Simulation summary

Q: What does r²SCAN give for Al<sub>2</sub>InNAs<sub>2</sub> in I-4m2?
A: The unit-cell parameter a is 3.824 Å, the lattice constant c is 15.68 Å, the volumetric mass density is 4.819 g/cm^3, the ⟨d<sub>NN</sub>⟩ is 2.257 Å, the shortest In–X distance (X in the first shell) is 2.557 Å and the first-shell In bond distance (max.) is 2.557 Å.

Task: estimate the r²SCAN result for RbO<sub>3</sub>Br in R3m.
Answer: unit-cell parameter a 6.198 Å, lattice constant c 8.062 Å, volumetric mass density 3.963 g/cm^3, ⟨d<sub>NN</sub>⟩ 1.950 Å and average distance between Rb and its 9 nearest neighbours 3.112 Å
In experiments on RbO3Br (R3m), a = 6.218, c = 8.099 Å.

Task: estimate the GGA-PBE result for Mn2AlB2 MAB phase in Cmmm (-0.5% uniaxial strain along [100]).
Answer: unit-cell parameter a 2.879 Å, cell length b 11.10 Å, lattice constant c 2.832 Å, volumetric mass density 5.817 g/cm^3, ⟨d<sub>NN</sub>⟩ 2.005 Å and shortest Al–X distance (X in the first shell) 2.285 Å
When Mn2AlB2 (Cmmm) is measured, a = 2.92, b = 11.08, c = 2.89 Å (diffraction, on the paper's own axes).

Task: estimate the GGA-PBEsol result for B2 CdCa in Pm-3m.
Answer: unit-cell parameter a 3.770 Å, volumetric mass density 4.726 g/cm^3 and ⟨d<sub>NN</sub>⟩ 3.265 Å
In the lab, it shows a = 3.83 Å (bcc).